First-principles data

compound	symmetry	case	functional	cell volume per atom [Å3/atom]	measured
orthorhombic H	Cmce	-	PET-MAD-S 1.6+D3(BJ) (machine-learned potential)	12.3	-
trigonal KY2AsTe2	P-3m1	-	PBE	31.7	-
AlB2-type TiB2	P6/mmm	biaxial ε∥ = -4.5%, (0001) plane	PET-MAD-S 1.6 (machine-learned potential)	8.0	unstrained TiB2 (P6/mmm): volume 8.55 Å³/atom (diffraction)
alpha-Ti	P63/mmc	-1.6% biaxial strain in the (0001) plane	PBE	17.0	unstrained Ti (P63/mmc): volume 17.66 Å³/atom (diffraction)